First-principles data

HISS run on Pt2CoAl3 [P4/mmm], -1.5% uniaxial strain along [110] finished: calculated VBM–CBM gap = 0.00 eV
HSE06 run on BiGa8Ge3Br32 [No. 12] finished: calculated VBM–CBM gap = 1.54 eV
M06-2X run on GaAlO3 [No. 160] finished: calculated VBM–CBM gap = 7.39 eV; vs lab value: GaAlO3 (alloy, R-3c): band gap 6.45 eV (film, XPS energy-loss onset)
HSE06 run on Ti2TaLi [No. 123], on the lattice of Ti2TaZn finished: calculated VBM–CBM gap = 0.00 eV
HSE06 run on SbGaH6 [No. 225] finished: calculated VBM–CBM gap = 0.00 eV
r²SCAN run on CrMn2FeN [No. 123] finished: calculated VBM–CBM gap = 0.00 eV
DD-RSH-CAM run on Zn2SeS [No. 115] finished: calculated VBM–CBM gap = 3.32 eV
HSE06 run on CsPO3 (cesium metaphosphate) [No. 14] finished: calculated VBM–CBM gap = 7.29 eV
HSE06 run on Rb2Al2PbSn [No. 99], on the lattice of Rb2In2PbSn finished: calculated VBM–CBM gap = 0.00 eV
HSE06 run on TlPb2NpCl8 [No. 47] finished: calculated VBM–CBM gap = 3.17 eV
HSE06 run on Te2SeSO8 [No. 8] finished: calculated VBM–CBM gap = 4.18 eV
HSE06 run on CrPTe [No. 198] finished: calculated VBM–CBM gap = 1.28 eV
HSE06 run on WCu [No. 194], on the lattice of NbCu finished: calculated VBM–CBM gap = 0.00 eV
HSE06+D3(BJ) run on C24H12B2N4S4 [No. 2], at 1 GPa finished: calculated VBM–CBM gap = 1.24 eV
HSE06 run on SnTe5 [No. 10] finished: calculated VBM–CBM gap = 0.00 eV
r²SCAN run on Nd2Mo4O15 [No. 2] (remark: 4f levels left out) finished: calculated VBM–CBM gap = 2.85 eV
r²SCAN run on Fe6Al2B [No. 225] finished: calculated VBM–CBM gap = 0.00 eV
r²SCAN run on Mg2Pd3Au [No. 65] finished: calculated VBM–CBM gap = 0.00 eV
HSE06 run on MgHf2Pt4Zn [R-3m], -1.2% uniaxial strain along [0001] finished: calculated VBM–CBM gap = 0.00 eV
HSE06 run on Sr0.5Ca0.5V3O7 [No. 62], chemically disordered alloy finished: calculated VBM–CBM gap = 3.78 eV
HSE06 run on CsHg2MnCl8 [P-1] finished: calculated VBM–CBM gap = 2.55 eV
HSE06 run on Ca2BN2Cl(001) surface [No. 62], 9.0 Å film finished: calculated VBM–CBM gap = 0.82 eV; vs lab value: bulk Ca2BN2Cl (Pnma): band gap 3.99 eV (powder, diffuse reflectance)
HSE06 run on Tl3Pb2PuTe6 [C2/m] finished: calculated VBM–CBM gap = 0.00 eV
HSE06 run on ScZn2Al [P4/mmm] finished: calculated VBM–CBM gap = 0.00 eV